| formula | symmetry | system | theory | remark | result | measured |
|---|---|---|---|---|---|---|
| chromium zirconium fluoride CrZrF6 | I4/mmm | - | r²SCAN+rVV10 | - | crystallographic density D_x 3.10 g/cm^3; decomposition energy ΔE_d (compound minus competing phases) 95 meV atom⁻¹; energy of cohesion 5.39 eV atom⁻¹ | - |
| potassium silver antimonide K3Ag3Sb2 | R-3m | - | r²SCAN+rVV10 | - | crystallographic density D_x 4.72 g/cm^3; decomposition energy ΔE_d (compound minus competing phases) -15 meV atom⁻¹; energy of cohesion 2.63 eV atom⁻¹ | - |
| aluminum metaborate | P-31m | - | r²SCAN+rVV10 | - | total magnetic moment per atom 0.00 Bohr magnetons per atom | - |
| silver mercury aluminum sulfide AgHg2AlS4 | I-42m | - | r²SCAN+rVV10 | - | formation energy per atom -0.54 eV atom⁻¹ | - |
| intermetallic TiNbRu2 | P4/mmm | - | r2SCAN meta-GGA | - | total magnetic moment per atom 0.00 Bohr magnetons per atom | - |
| magnesium bismuth nitride Mg3BiN | Pm-3m | - | r2SCAN meta-GGA | - | G 62 GPa; modulus of elasticity in tension 148 GPa | - |
| PtSbS | P213 | - | r²SCAN+rVV10 | - | crystallographic density D_x 9.64 g/cm^3; decomposition energy ΔE_d (compound minus competing phases) 21 meV atom⁻¹; energy of cohesion 4.46 eV atom⁻¹; D(E_F) 0.41 per eV per atom | - |
| GeSiC2 | P-4m2 | -1% uniaxial strain along [001] | vdW-DF-cx | - | calculated energy band gap 1.50 eV | - |
| zinc-blende cadmium telluride | F-43m | +1.5% biaxial strain in the (001) plane | r2SCAN meta-GGA | - | atomic volume 35.6 Å3/atom | unstrained CdTe (F-43m): volume = 34.01 Å³/atom (diffraction) |
| magnesium titanium hydride MgTi10H8 | Immm | - | DFT (PBE) | - | total magnetic moment per atom 0.00 Bohr magnetons per atom | - |
| NiAs-type scandium monotelluride | - | +1.2% uniaxial strain along [0001] | r2SCAN meta-GGA | - | calculated energy band gap 0.00 eV | - |
| silicon phosphide | C2/m | two-dimensional crystal, 1 layer | rVV10 | - | cleavage energy E_cl 0.36 J m⁻² | - |
| intermetallic LaLu5Ru2Rh2 | P4/mmm | - | r2SCAN meta-GGA | - | maximum zone-center phonon frequency without the nonanalytic correction 171 cm^-1; minimum optical vibrational frequency 30 cm^-1; frequency ω for in-phase motion of lanthanum and its periodic copies 58 cm^-1 | - |
| Sb2Se2Te | R3m | sheet, 1 layer | MACE-MPA-0+D3(BJ) (machine-learned potential) | - | cleavage energy E_cl 0.44 J m⁻² | - |
| barium bromide | Fm-3m | temperature: 300 | Boltzmann equation in PET-MAD, on a structure that the potential relaxed and DFT didn't | - | relative coherence contribution to the lattice thermal conductivity at 300 K (BTE, machine-learned potential) 6 %; four-phonon scattering fraction for heat-carrying phonons at 300 K (BTE, MLIP) 17 %; phonon mean-free-path at a normalised accumulated thermal conductivity of 0.5 at 300 K (Peierls–Boltzmann equation, ML interatomic potential) 9.3 nm | - |
| protactinium cobalt boride PaCo3B2 | P6/mmm | - | DFT (PBE) | - | largest atomic magnetic moment 0.25 μ_B; net magnetization 0.07 T; spin polarization ratio at the Fermi energy (absolute value) 15 %; ferromagnetic stabilization energy relative to the lowest competing magnetic order 5 meV per magnetic atom | - |
| europium lutetium copper telluride EuLuCuTe3 | Cmcm | - | r²SCAN+rVV10 | - | atomic volume 27.9 Å3/atom | - |
| intermetallic LuYAg2 | Fm-3m | - | PBEsol with the coupling to phonons | - | Sommerfeld coefficient 6.66 mJ/(mol K²) | - |
| niobium tungsten selenide NbWSe4 | Cm | two-dimensional crystal, 2 layers | optB88-vdW | - | calculated energy band gap 0.00 eV | - |
| B1 strontia | - | - | HSE06 hybrid DFT | - | calculated minimum direct energy gap 5.019 eV | smallest direct gap = 5.79 eV (NaCl type, single crystal, 2 K, direct gap at X point) |
| CsHSe | P4/nmm | - | HSE06 hybrid DFT | - | calculated minimum direct energy gap 3.52 eV | - |
| GeSi5 | I-4m2 | - | DFT-LDA | - | calculated minimum direct energy gap 0.558 eV | - |
| Zr2HfCN2 | I4/mmm | - | MACE-MPA-0 (machine-learned potential) | without LO-TO splitting | top zone-centre optical mode 554 cm^-1 | - |
| Ti3O2N2H | P-3m1 | - | DFT (PBE) | - | crystallographic density D_x 4.57 g/cm^3; energy of cohesion 6.31 eV atom⁻¹; D(E_F) 0.43 per eV per atom | - |
| intermetallic La2MgSn2 | P4/mbm | - | r2SCAN meta-GGA | - | crystallographic density D_x 5.90 g/cm^3; decomposition energy ΔE_d (compound minus competing phases) -6 meV atom⁻¹; energy of cohesion 4.02 eV atom⁻¹; D(E_F) 0.43 per eV per atom | - |
| BaCa3As2O | I4mm | - | r²SCAN+rVV10 | - | total magnetic moment per atom 0.00 Bohr magnetons per atom | - |
| beta-lead difluoride | - | at 20 GPa | PET-OMAD-S (machine-learned potential) | - | atomic volume 14.3 Å3/atom | PbF2 (Fm-3m) at ambient pressure: volume = 17.46 Å³/atom (diffraction) |
| titanium molybdenum carbide TiMoC | I41md | - | DFT-LDA | - | atomic volume 12.4 Å3/atom | - |
| Ti2SI2 | P-3m1 | no spin | rev-vdW-DF2 | - | formation energy per atom -1.05 eV atom⁻¹ | - |
| Sc2GaC2 | I4/mmm | - | DFT (PBEsol) | without LO-TO splitting | top zone-centre optical mode 694 cm^-1 | - |
| neodymium zirconium arsenide NdZrAs | P4/nmm | - | r2SCAN meta-GGA | - | formation energy per atom -1.14 eV atom⁻¹ | - |
| Be4BP | I41/amd | - | r²SCAN+rVV10 | - | crystallographic density D_x 2.25 g/cm^3; decomposition energy ΔE_d (compound minus competing phases) 36 meV atom⁻¹; energy of cohesion 4.37 eV atom⁻¹ | - |